Simulation summary

When Li2FeSiO4 (I212121) is calculated with r²SCAN+U, the theoretical band gap is 3.0 eV.
When Zn<sub>2</sub>YCsSe<sub>4</sub> (C2/m) is calculated with r²SCAN+rVV10, the density is 4.69 g/cm³, the energy above competing phases is 65 meV/atom and the cohesive energy is 3.80 eV/atom.
We ran r2SCAN meta-GGA on KPHF<sub>5</sub> (P4/nmm) and found that its formation energy is -2.6 eV/atom.
We ran r2SCAN meta-GGA on Pb<sub>3</sub>Sr<sub>5</sub> (I4/mmm) and found that its volume is 37 Å³/atom.
When Ta<sub>4</sub>In<sub>2</sub>O<sub>11</sub> (R-3c) is calculated with r2SCAN meta-GGA, the theoretical least direct gap is 1.48 eV and the theoretical band gap with spin-orbit coupling is 1.04 eV.
When GaNbO4 (P2/c) is calculated with PBEsol, at 300 K with vibrations, the volume at 300 K with vibrations by PBEsol is 10.69 Å³ per atom. Measurements on GaNbO4 (C2) find a volume of 12.59 Å³/atom (diffraction).
When Al<sub>2</sub>Y<sub>3</sub>Si<sub>4</sub> (P-6m2) is calculated with r²SCAN with the coupling to phonons, the Sommerfeld coefficient γ in r2SCAN is 15.48 mJ/(mol K²).
When OsCa<sub>2</sub>H<sub>6</sub> (Fm-3m) is calculated with PBEsol, fully quasi-harmonic, the mean linear thermal expansion at 300 K in the full quasi-harmonic approximation by PBEsol is 19.0 10⁻⁶/K.
When NbPtAl (Pnma) is calculated with r2SCAN meta-GGA, the net magnetic moment is 0.0 μB/atom.
We ran r²SCAN+U on MoCeBO<sub>6</sub> (P2<sub>1</sub>/c) (remark: the magnetic order is undecided) and found that its largest atomic moment is 0.95 μB, its magnetisation is 0.10 T and its lead of parallel spins over the best other order is 0.0 meV per magnetic atom.
We ran r2SCAN meta-GGA on RbAu(IO3)4 (C2) and found that its electronic permittivity by r2SCAN is 3.93.
When SnRh (P-62m) (no spin) is calculated with r2SCAN meta-GGA, the density is 9.45 g/cm³, the cohesive energy is 4.84 eV/atom and the states at Fermi level is 0.22 per eV per atom.
When Tl<sub>3</sub>BrF<sub>2</sub> (Cmcm) is calculated with GGA-PBEsol, the density is 7.22 g/cm³.
When Cu<sub>2</sub>LiSi (Fm-3m) is calculated with DFT-LDA, the density of states within about 0.2 eV of the Fermi level is 0.214 states/eV per atom and the mean Fermi velocity is 10.86 10⁵ m/s.
When Al<sub>2</sub>Ga<sub>2</sub>AsSb<sub>3</sub> (R3m) (-2.25% uniaxial strain along [0001]) is calculated with mBJ, the hole mass (harmonic mean over directions) is 0.178 m_e.
We ran r2SCAN meta-GGA on Nb<sub>3</sub>TlS<sub>6</sub> (P-62m) and found that its density is 4.70 g/cm³, its energy above competing phases is 6 meV/atom, its cohesive energy is 5.11 eV/atom and its states at Fermi level is 0.50 per eV per atom.